Computed values

* caesium silver antimony chloride double perovskite (Fm-3m): PBEsol static permittivity 13.1
* calcite-type iron(III) borate (R-3c): r2SCAN (remark: not the ground state) largest spin moment on one atom 4.212 μB [measured: ordered moment = 4.7 μB (for Fe, at 77 K)]
* LiIrPbH6 (F-43m): r2SCAN density 7.03 g/cm³, energy above competing phases 9 meV/atom, cohesive energy 3.03 eV/atom
* Mn2OSe (P4/mmm): r2SCAN+rVV10 net moment 0.00 μB per atom
* cobaltous oxide (P63/mmc): r2SCAN+U density 6.40 g/cm³ [measured: CoO (Fm-3m): density = 6.44 g/cm³ (single crystal, 298 K)]
* Be2SiON2 (P63mc): r2SCAN net moment 0.00 μB per atom
* SrMg3Hg (P4/nmm): r2SCAN net moment 0.00 μB per atom
* Li2MgZrS4 (C2/m): r2SCAN net moment 0.00 μB per atom